Computed values

Mo3KTe3 in P63/m, No. 176 / PBEsol, harmonic / ratio of the lowest phonon gap's upper edge to its lower (1 if there is no gap) by PBEsol: 1.05 / zero-point energy by PBEsol: 27.6 meV per atom / vibrational entropy at 298 K by PBEsol: 261.1 J/(mol K)
Nb2Hf3Ge3C in P63/mcm, No. 193 / PBEsol, quasi-harmonic to first order, at constant pressure, with the electrons' part, if any / heat capacity at constant pressure at 300 K by PBEsol: 205.2 J/(mol K)
B2 RhY / PET-OMAD-S (machine-learned potential) / mean linear thermal expansion coefficient at 300 K: 10.65 10⁻⁶/K / mean Grüneisen parameter at 300 K: 1.699 / heat capacity at constant pressure at 300 K: 49.06 J/(mol K) / entropy at 298.15 K: 78.80 J/(mol K)
La4P3Te in Pm-3m, No. 221 / DFT-PBEsol / mean linear thermal expansion coefficient at 300 K: 10.01 10⁻⁶/K / mean Grüneisen parameter at 300 K: 1.603 / heat capacity at constant pressure at 300 K: 194.64 J/(mol K) / entropy at 298.15 K: 290.80 J/(mol K)
CdCsAs in P63/mmc, No. 194, element: Cs / PBEsol, harmonic, at constant volume / harmonic heat capacity at 298 K by PBEsol: 73.2 J/(mol K)
Tl3Cs2I5Br2 in P4/mmm, No. 123 / r2SCAN+rVV10, harmonic / ratio of the lowest phonon gap's upper edge to its lower (1 if there is no gap) by r2SCAN: 1.32 / zero-point energy by r2SCAN: 10.6 meV per atom / vibrational entropy at 298 K by r2SCAN: 727 J/(mol K)
TbLiTe2 in I41/amd, No. 141 / PBEsol, harmonic, at constant volume / harmonic heat capacity at 298 K by PBEsol: 96.8 J/(mol K)
Ga3Er in Pm-3m, No. 221 / r2SCAN, quasi-harmonic to first order, at constant pressure, with the electrons' part, if any / heat capacity at constant pressure at 300 K by r2SCAN: 100.8 J/(mol K)
B2 MgAg in Pm-3m / DFT (LDA) / mean linear thermal expansion coefficient at 300 K: 19.51 10⁻⁶/K / mean Grüneisen parameter at 300 K: 2.077 / heat capacity at constant pressure at 300 K: 49.18 J/(mol K) / entropy at 298.15 K: 74.10 J/(mol K) [lab value: linear thermal expansion coefficient = 21 10⁻⁶/K (293 K), heat capacity = 48.8 J/(mol K) (290 to 373 K, mean over 17-100 C)]
RuRhSb2 in P21/c, element: Sb / r2SCAN, harmonic / ratio of the lowest phonon gap's upper edge to its lower (1 if there is no gap) by r2SCAN: 1 / zero-point energy by r2SCAN: 29.4 meV per atom / vibrational entropy at 298 K by r2SCAN: 135.6 J/(mol K) / mean frequency of Sb's vibrations by r2SCAN: 154 cm⁻¹ / mean force constant of Sb by r2SCAN: 189 N/m / root-mean-square displacement of Sb along one axis at 0 K by r2SCAN: 0.0322 Å
sodium acid fluoride (NaHF2) in R-3m, No. 166 / DFT-PBEsol / entropy at 298.15 K: 87.64 J/(mol K) [lab value: standard entropy = 90.9 J/(mol K) (298 K)]
Li7Mn2O6F3 in C2/m / harmonic phonons (r2SCAN+U, with PBEsol+U's Born charges) / vibrational entropy at 298 K by r2SCAN+U: 263 J/(mol K) / lowest phonon among the waves that double the cell (negative if imaginary) by r2SCAN+U: 43 cm⁻¹ / ratio of the lowest phonon gap's upper edge to its lower (1 if there is no gap) by r2SCAN+U: 1 / highest phonon at Γ without the LO shift by r2SCAN+U: 725 cm⁻¹ / most imaginary phonon (negative, or 0 if there is none) by r2SCAN+U: 0 cm⁻¹ / lowest optical phonon at Γ (negative if imaginary) by r2SCAN+U: 80 cm⁻¹
rock-salt SnAs in Fm-3m / PBEsol with the coupling to phonons / Sommerfeld coefficient γ: 2.19 mJ/(mol K²) [lab value: Sommerfeld coefficient = 2.66 mJ/(mol K²) (from 0.4 to 6 K, by thermal relaxation calorimetry, on a crystal)]
AgAu in P4/mmm / PET-OMAD-S (machine-learned potential) / mean linear thermal expansion coefficient at 300 K: 13.26 10⁻⁶/K / mean Grüneisen parameter at 300 K: 2.215 / heat capacity at constant pressure at 300 K: 50.04 J/(mol K) / entropy at 298.15 K: 87.72 J/(mol K) [lab value: Au0.5Ag0.5 (alloy, Fm-3m): linear thermal expansion coefficient = 16.4 10⁻⁶/K (273 to 373 K, weighing in water at several temperatures)]
Zn2Au4Na in I4/mmm, No. 139 / PBEsol, harmonic / ratio of the lowest phonon gap's upper edge to its lower (1 if there is no gap) by PBEsol: 1.07 / zero-point energy by PBEsol: 20.4 meV per atom / vibrational entropy at 298 K by PBEsol: 311.5 J/(mol K)
CsTlO2 in R-3m / PBEsol, quasi-harmonic to first order, at constant pressure / heat capacity at constant pressure at 300 K by PBEsol: 94.0 J/(mol K)
rock salt potassium iodide (KI), at 1 GPa / PET-OMAD-S (machine-learned potential) / mean linear thermal expansion coefficient at 300 K: 31.89 10⁻⁶/K / mean Grüneisen parameter at 300 K: 1.605 / heat capacity at constant pressure at 300 K: 51.40 J/(mol K) / entropy at 298.15 K: 103.54 J/(mol K) [lab value: KI (Fm-3m) at ambient pressure: heat capacity = 13.16 cal/(mol K) (298 K), standard entropy = 106 J/(mol K) (298 K); KI (NaCl structure, Fm-3m) at ambient pressure: Grüneisen parameter = 1.47 (high-temperature limit); KI (rock-salt, Fm-3m) at ambient pressure: linear thermal expansion coefficient = 43 10⁻⁶/K]
MgBH5 in P61, No. 169 / a learned potential, harmonic, at constant volume, on a structure that the potential relaxed and DFT didn't / harmonic heat capacity at 298 K by a learned potential: 74.2 J/(mol K)
TaH in I-4m2 / PBEsol, harmonic / ratio of the lowest phonon gap's upper edge to its lower (1 if there is no gap) by PBEsol: 5.3 / zero-point energy by PBEsol: 134.5 meV per atom / vibrational entropy at 298 K by PBEsol: 38.0 J/(mol K) / harmonic heat capacity at 298 K by PBEsol: 26.0 J/(mol K)
PtS in P42/mmc, at 10 GPa / PET-OMAD-S (machine-learned potential) / entropy at 298.15 K: 56.84 J/(mol K) [lab value: PtS (P42/mmc) at ambient pressure: standard entropy = 55.06 J/(mol K) (298.15 K, third-law entropy from heat capacity)]
SrPtBe in P213 / a learned potential, harmonic, on a structure that the potential relaxed and DFT didn't / ratio of the lowest phonon gap's upper edge to its lower (1 if there is no gap) by a learned potential: 1.11 / zero-point energy by a learned potential: 36.0 meV per atom / vibrational entropy at 298 K by a learned potential: 110.1 J/(mol K)
lithium borofluoride (LiBF4) in Pmn21, No. 31 / a learned potential, harmonic, at constant volume, on a structure that the potential relaxed and DFT didn't / harmonic heat capacity at 298 K by a learned potential: 103.2 J/(mol K)
PaBiO4 in I41/amd, No. 141 / r2SCAN, harmonic, at constant volume / harmonic heat capacity at 298 K by r2SCAN: 125.4 J/(mol K)
InAg3K2Te4 in P42/mcm, No. 132, element: K / a learned potential, harmonic, on a structure that the potential relaxed and DFT didn't / ratio of the lowest phonon gap's upper edge to its lower (1 if there is no gap) by a learned potential: 1.1 / zero-point energy by a learned potential: 15.9 meV per atom / vibrational entropy at 298 K by a learned potential: 508 J/(mol K) / mean frequency of K's vibrations by a learned potential: 83 cm⁻¹